{"compound": "NTi4Zn2", "space_group": "Fd-3m", "method": "r2SCAN meta-GGA", "distance between the nearest titanium and nitrogen atoms [angstrom]": 2.14, "distance between the nearest titanium and zinc atoms [angstrom]": 2.53}
{"compound": "ScY3Zn", "space_group": "Cmcm", "method": "r2SCAN meta-GGA", "E_form [eV/atom]": -0.11}
{"compound": "Ge2In3IrLa3", "space_group": "P-62m", "method": "r2SCAN meta-GGA", "reflectivity at 450 nm [%]": 53, "reflectivity at 550 nm [%]": 50, "reflectivity at 633 nm [%]": 51, "reflectivity at 650 nm [%]": 52}
{"compound": "wurtzite AlN", "space_group": "P63mc", "system": "Ge on Al's site next to a vacancy of Al", "method": "r2SCAN meta-GGA", "remark": "v_Al can rearrange into a lower defect", "binding energy (positive if bound) for Ge_Al^+1 + V_Al^+1 → (Ge_Al-V_Al)^+2 [eV]": -0.48, "binding energy (positive if bound) for Ge_Al^+1 + V_Al^0 → (Ge_Al-V_Al)^+1 [eV]": 0.19, "binding energy (positive if bound) for Ge_Al^+1 + V_Al^-1 → (Ge_Al-V_Al)^0 [eV]": 0.87, "binding energy (positive if bound) for Ge_Al^+1 + V_Al^-2 → (Ge_Al-V_Al)^-1 [eV]": 1.30, "binding energy (positive if bound) for Ge_Al^+1 + V_Al^-3 → (Ge_Al-V_Al)^-2 [eV]": 1.73}
{"compound": "Pb0.5Ca0.5TiO3/KNb0.25Ta0.75O3 heterostructure, strained to Pb0.5Ca0.5TiO3 (001)", "method": "a dielectric-dependent hybrid + spin-orbit coupling", "valence band offset (first layer relative to the second layer) [eV]": 1.647, "theoretical Eg(first layer) [eV]": 2.221, "theoretical Eg(second layer) [eV]": 3.585}
{"compound": "ZnCoF6", "space_group": "R-3", "system": "at 600 K", "method": "r2SCAN+U", "frequency at 50% cumulative lattice thermal conductivity for 100 nm grains [cm-1]": 68, "frequency at 90% cumulative lattice thermal conductivity for 100 nm grains [cm-1]": 167}
{"compound": "Cd2Cs2PbTe4", "space_group": "C2/m", "method": "r2SCAN shifted to the HSE06 gap + spin-orbit coupling", "theoretical absorption threshold measured from the band-gap energy [eV]": 0.24, "direct optical absorption onset E_onset at 10 μm⁻¹ [eV]": 2.51, "direct absorption coefficient at 589 nm [per μm]": 2.9, "ideal solar conversion efficiency of a 0.5 micron thick PV cell without phonon-assisted absorption [%]": 21.4}
{"compound": "AgBO4Zn2", "space_group": "I-42m", "method": "r2SCAN meta-GGA", "rms vibrational amplitude of oxygen in the c direction at 298 K [angstrom]": 0.093, "O RMS displacement ⊥ c at 298 K [angstrom]": 0.079}
{"compound": "IrMgO6Pt", "space_group": "P-31c", "method": "r2SCAN meta-GGA", "cohesion energy calculated with SO coupling [eV/atom]": 4.54}
{"compound": "orthorhombic molybdenum diphosphide (010)/rhombohedral KYS2(0001) junction", "method": "r2SCAN+rVV10", "minimum distance across the interface d_min [angstrom]": 3.14, "interfacial dipole energy [eV]": 2.80}
{"compound": "VSe", "space_group": "P63/mmc", "system": "-1% biaxial strain in the (0001) plane", "method": "r2SCAN meta-GGA", "remark": "not the ground state", "length of lattice vector a [angstrom]": 3.751, "c-axis lattice parameter [angstrom]": 6.248, "ρ [g/cm^3]": 5.667, "mean NN distance [angstrom]": 2.670, "shortest center-to-vertex distance in the V coordination polyhedron [angstrom]": 2.670, "d_max from V to its first coordination shell [angstrom]": 3.124, "experiment": "unstrained VSe (NiAs type, P63/mmc): a = 3.58, c = 5.977 Å"}
{"compound": "AsBa2GaTe5", "space_group": "Cmc21", "method": "r2SCAN+rVV10", "electron band mass [m_e]": 0.25}
{"compound": "NbTa2Zn", "space_group": "P21/m", "method": "r2SCAN meta-GGA", "elastic constant C44 [GPa]": 45.7, "elastic constant C55 [GPa]": 64.8, "elastic constant C66 [GPa]": 64.9, "elastic constant C15 [GPa]": -2.6, "elastic constant C25 [GPa]": -15.1, "elastic constant C35 [GPa]": 16.4}
{"compound": "β-dialuminium titanium pentaoxide", "system": "holes", "method": "HSE06 + spin-orbit coupling", "highest power factor normalised by the relaxation time at 300 K [×10¹⁰ W/(m K² s)]": 6.5, "highest power factor normalised by the relaxation time at 600 K [×10¹⁰ W/(m K² s)]": 21, "highest power factor normalised by the relaxation time at 900 K [×10¹⁰ W/(m K² s)]": 33}
{"compound": "Eu3GaO6", "space_group": "Cmc21", "system": "evaluated at temperature T = 600 K", "method": "r2SCAN meta-GGA", "phonon thermal conductivity (κph) [W/m·K]": 2.8, "isotopically pure κph [W/m·K]": 2.8, "lattice thermal conductivity κL for 100 nm grains [W/m·K]": 2.1, "phonon thermal diffusivity [mm²/s]": 1.0, "constant-volume heat capacity [MJ/(m³ K)]": 2.78, "heat-capacity-weighted anharmonic phonon linewidth as a percentage of frequency": 4.1}
{"compound": "Fd-3m MgAl2O4(100) on Fm-3m AgCl(100)", "method": "r2SCAN+rVV10", "minimum distance across the interface d_min [angstrom]": 2.17}
{"compound": "Rh3Sc2Si5", "space_group": "C2/c", "method": "r2SCAN meta-GGA", "average partial charge on scandium by Bader partitioning [e]": 1.62, "average partial charge on rhodium by Bader partitioning [e]": -1.54, "average partial charge on silicon by Bader partitioning [e]": 0.27}
{"compound": "silver indium disulfide", "space_group": "Pna21", "method": "r2SCAN meta-GGA", "mean atomic volume [Å^3/atom]": 24.6, "experiment": "volume = 24.22 Å³/atom (diffraction)"}
{"compound": "Bi3In3Sc10", "space_group": "P-62m", "method": "r2SCAN meta-GGA", "electric field gradient Vzz at In [×10²¹ V/m²]": 11.5, "EFG asymmetry (In)": 0.35, "absolute value of eQV_zz/h at the indium nucleus [MHz]": 215, "highest ν_NQR(In) [MHz]": 35.5, "electric field gradient Vzz at Bi [×10²¹ V/m²]": 24.6, "EFG asymmetry (Bi)": 0.05}
{"compound": "Ba2(O2)F2", "space_group": "C2/m", "method": "r2SCAN meta-GGA", "elastic constant C46 [GPa]": -1.1}
{"compound": "B2FeNaO6", "space_group": "C2/c", "method": "r2SCAN meta-GGA", "shear modulus [GPa]": 118, "E [GPa]": 288}
{"compound": "P3121 GeO2(10-10) on Cmcm Ta3N5(110)", "method": "r2SCAN+rVV10", "W_sep [J/m2]": 2.18, "minimum distance across the interface d_min [angstrom]": 1.82, "interfacial dipole energy [eV]": 0.82}
{"compound": "Fe2Mn2Ni3", "space_group": "R3m", "system": "at a pressure of 15 GPa", "method": "PBEsol+DMFT", "largest persistent d-electron local moment in the paramagnet [μB]": 1.072, "maximum equal-time d-shell moment [μB]": 2.265, "quasiparticle mass renormalization": 1.932}
{"compound": "Ga2Se2Te", "space_group": "I41md", "system": "N on the Se site, under the most favorable growth conditions for the defect", "method": "r2SCAN+rVV10 with HSE06 band edges", "remark": "further charges may be stable", "E_f(q = 0, EF = E_VBM) [eV]": 2.18, "E_f(q = -1, EF = E_VBM) [eV]": 2.87}
{"compound": "indium sesquitelluride", "space_group": "I41md", "method": "PET-MAD-S 1.6+D3(BJ) (machine-learned potential)", "mean atomic volume [Å^3/atom]": 39.9, "experiment": "In2Te3 (F-43m): volume = 35.18 Å³/atom (diffraction)"}
{"compound": "CHf2N3Nb2", "space_group": "P4/mmm", "system": "Zr on the Hf site (next to 6 N), 1-in-8 replacement", "method": "DFT (PBEsol)", "electronic DOS in a window of about ±0.4 eV centered on the Fermi energy [states/eV per atom]": 0.402}
{"compound": "CaNi on amorphous HfO2", "method": "r2SCAN with HSE06 band edges", "remark": "a learned potential made the glass; doubtful", "p-type Schottky barrier height [eV]": 4.57}
{"compound": "F5K3NpO2", "space_group": "I41/amd", "method": "r2SCAN+U", "magnitude of the Np spin magnetic moment with spin-orbit coupling [μB]": 0.72, "net spin moment with SOC [μB per formula unit]": 0.91}
{"compound": "SnZnSeTe", "system": "neutral Zn vacancy in a sheet, 36-atom cell", "method": "r2SCAN meta-GGA", "remark": "doubtful", "ionization energy [eV]": 6.14}
{"compound": "HgIr2S5", "space_group": "C2/m", "method": "r2SCAN meta-GGA", "ρ [g/cm^3]": 7.48, "energy relative to competing phases [meV atom⁻¹]": 52, "E_coh [eV/atom]": 4.08}
{"compound": "Cd(OH)2", "space_group": "Cm", "method": "r2SCAN meta-GGA", "electron effective mass along c [m_e]": 0.33, "electron effective mass along [010] [m_e]": 0.34, "electron effective mass perpendicular to the bc plane [m_e]": 0.34}
{"compound": "Pd2SiZr", "space_group": "Cmcm", "method": "HSE06 hybrid DFT", "theoretical energy gap [eV]": 0.00}